DFT results

Mn<sub>5</sub>Ir<sub>4</sub> (I4/mmm), at a pressure of 3 GPa by PBEsol+DMFT (remark: not the ground state) → largest lasting moment of a d shell in the paramagnet 1.954 μB, largest instantaneous moment of a d shell 2.732 μB, mass enhancement of the quasiparticles 3.778
Sr<sub>2</sub>Zn<sub>4</sub>InSi<sub>3</sub> (P-4m2) by r2SCAN → bulk modulus 66 GPa
RhPTe (P2<sub>1</sub>3) by r2SCAN → energy above hull 27 meV/atom, cohesive energy 4.28 eV/atom, density 7.79 g/cm³, formation energy with spin-orbit coupling -0.576 eV/atom
In2Ga2S3Se (Cm), sheet, 2 layers by SevenNet-0+D3(BJ) (machine-learned potential) → cleavage energy 0.3 J/m²
ordered BaGa<sub>0.5</sub>Al<sub>1.5</sub> (Pmm2) by r2SCAN → states at the Fermi level per eV per atom of its element (Ba 5d) 0.38, states at the Fermi level per eV per atom of its element (Ga 4s) 0.005, states at the Fermi level per eV per atom of its element (Ga 4p) 0.52, states at the Fermi level per eV per atom of its element (Al 3p) 0.38
DyHS (P-6m2) by r2SCAN+rVV10 (remark: 4f moments left out) → magnetic moment 0.0 μB per atom
AgMnV2O7 (C2) by r2SCAN+U → mean on site force constant (Ag) 75 N/m, mean on site force constant (Mn) 253 N/m, mean on site force constant (V) 714 N/m, mean on site force constant (O) 227 N/m
CrAgIn<sub>8</sub> (P4mm) by r2SCAN → density 7.39 g/cm³, cohesive energy 2.55 eV/atom, states at Fermi level 0.39 per eV per atom
Ti<sub>2</sub>ZnC (P6<sub>3</sub>/mmc) by r2SCAN → permittivity at 633 nm (ε1) 2.9, permittivity at 633 nm (ε2) 12
FrPbSn (P4/nmm) by r2SCAN → reflectance (450 nm) 43 %, reflectance (550 nm) 38 %, reflectance (633 nm) 32 %, reflectance (650 nm) 33 %
ordered Ga<sub>0.25</sub>Al<sub>0.75</sub>N (Cm), Al-site vacancy (V<sub>Al</sub>), 2a site at (0.75, 0, 0.08) by r2SCAN with HSE06 band edges → zero phonon line (electron capture at charge -2) 1.81 eV, relaxation energy (electron capture at charge -2) 0.70 eV, mean phonon energy (electron capture at charge -2) 76 meV, lower bound on the Huang Rhys factor (electron capture at charge -2) 9.2, classical barrier to nonradiative capture (electron capture at charge -2) 0.45 eV, emission peak if radiative (electron capture at charge -2) 1.12 eV
hexagonal beryllium nitride(10-11) by r2SCAN → surface energy 1.9 J/m²
Na3LiAt4 (Cmmm) by r2SCAN+rVV10 → energy above hull 7 meV/atom, density 5.57 g/cm³, formation energy with spin-orbit coupling -1.110 eV/atom
Zn<sub>2</sub>GeSiN<sub>4</sub> (I-4), C-for-N substitution (C<sub>N</sub>) by r2SCAN with HSE06 band edges → emission width at 300 K (electron capture at charge 0) 0.49 eV
ordered AlP<sub>0.75</sub>As<sub>0.25</sub> (P-4m2) by PBEsol (remark: without LO-TO splitting) → highest zone-center phonon 458 cm⁻¹
ScHfIr<sub>4</sub>Si<sub>2</sub> (Amm2) by r2SCAN → colour CIELAB (L*) 75, colour CIELAB (a*) -5, colour CIELAB (b*) -1, colour CIELAB (C*) 5
Nb<sub>2</sub>Mn<sub>3</sub>Zn (P6<sub>3</sub>/mmc), double counting: fixed, bands: r2scan, kelvin: 600 by r2SCAN+DMFT at 600 K with a fixed double counting → magnetic ions' share of the states at the poorer edge of the gap by DMFT, taken as 0 if there is no gap or a wide band sets it 0.00 %
CdSnO<sub>3</sub> (cadmium metastannate) (R32) by PBEsol+D3(BJ) → formation energy -1.5 eV per atom
BiInS<sub>3</sub> (P2<sub>1</sub>/m) by HSE06 → calculated band gap 2.0 eV; vs observed: BiInS3 (Pnma): band gap 1.3 eV (film, 500 nm, optical absorption)
Ba<sub>2</sub>Sr<sub>3</sub>Au<sub>4</sub> (P2<sub>1</sub>/c) by r2SCAN → field gradient Vzz (Ba) 3.87 ×10²¹ V/m², field gradient's asymmetry (Ba) 0.87, quadrupole coupling size (Ba) 22.1 MHz, highest NQR line (Ba) 12.3 MHz
CoPt<sub>9</sub>Zn<sub>2</sub> (P4/mmm) by r2SCAN → states at the Fermi level per eV per atom of its element (Co 3d) 0.53, states at the Fermi level per eV per atom of its element (Pt 5d) 0.80, states at the Fermi level per eV per atom of its element (Zn 3d) 0.008
Cs<sub>3</sub>As<sub>2</sub>Br<sub>6</sub>Cl<sub>3</sub> (P-3m1) by r2SCAN+rVV10 → field gradient Vzz (As) -3.41 ×10²¹ V/m², field gradient's asymmetry (As) 0.00, quadrupole coupling size (As) 25.7 MHz, highest NQR line (As) 12.8 MHz, field gradient Vzz (Br) 41.7 ×10²¹ V/m², field gradient's asymmetry (Br) 0.01
β-gallium oxide (C2/m), Sn–Ca defect pair (Sn<sub>Ga</sub>–Ca<sub>Ga</sub>) by r2SCAN → binding energy (positive if they attract) (Ca_Ga(0) + Sn_Ga(+1) → Ca_Ga–Sn_Ga(+1)) 0.17 eV, binding energy (positive if they attract) (Ca_Ga(-1) + Sn_Ga(+1) → Ca_Ga–Sn_Ga(0)) 0.46 eV
Cd4MgHgSe4Te2 (Pmn21), 2 + 2 superlattice by evGW0@PBEsol → calculated band gap 1.0 eV
Nb<sub>12</sub>MoSn<sub>3</sub> (Pmmm) by r2SCAN → electrons per atom (filled shells, Sn 5p) 2.8, band centre from the Fermi level (filled shells, Sn 5p) -3.26 eV
open-framework silicon (Si24) by r2SCAN → gap slope with pressure -21.5 meV/GPa, calculated gap slope with log volume 1.80 eV, calculated least direct gap slope with log volume 1.90 eV, hydrostatic bulk modulus 83.7 GPa; vs observed: bulk modulus 91 GPa (powder, synchrotron X-ray diffraction in a diamond anvil cell); Si (Fd-3m): pressure slope of the gap -14.1 meV/GPa
NaAg<sub>3</sub>ZrSe<sub>4</sub> (P-43m) by PBEsol (remark: without LO-TO splitting) → highest zone-center phonon 276 cm⁻¹
Sc<sub>2</sub>InIrO<sub>8</sub> (Cmmm), absolute temperature 600 K by r2SCAN → lattice thermal conductivity within one 100 nm grain (a) 4.1 W/(m K), lattice thermal conductivity within one 100 nm grain (b) 2.9 W/(m K), lattice thermal conductivity within one 100 nm grain (c) 3.9 W/(m K)
ThCdNAs (R-3m), P-for-N substitution (P<sub>N</sub>), 1 in every 8 substituted by HSE06 (remark: doubtful: it includes the strain energy of another functional's geometry) → substitution energy 1.9 eV
SrCu9Au4 (I4/mcm) by PBEsol → phonon-limited resistivity at 300 K along the best direction 7.34 μΩ cm, ratio of the highest to the lowest resistivity by direction 1.47, phonon-limited resistivity at 77 K by Ziman's formula 1.51 μΩ cm, rise of the phonon-limited resistivity with temperature at 300 K 0.353 % per K, Drude lifetime of the electrons at 300 K 25.8 fs, plasma energy in PBEsol 4.80 eV
Cs3RbF4 (I4/mmm) by r2SCAN shifted to the HSE06 gap → refractive index at long wavelengths 1.50, electronic permittivity 2.25, refractive index at 589 nm 1.51, birefringence at long wavelengths 0.000, birefringence at 589 nm 0.001, Abbe number 78
C10H22MnN4O16P4 (P-1), at 7.5 GPa by rev-vdW-DF2+U → magnetic moment 0.1 μB per atom